crystal  space group  system  measured  theory  remark  lattice parameter b [Å]  volume strain ε_V [%]
C2H2N2O  Pnma  pressurized to 1 GPa  C2H2N2O (Pnma): a = 8.519, b = 5.427, c = 7.235 Å (single crystal, 293 K, single-crystal X-ray diffraction, on the paper's own axes)  HSE06+D3  doubtful: two programs disagree under rVV10  5.087  -6.748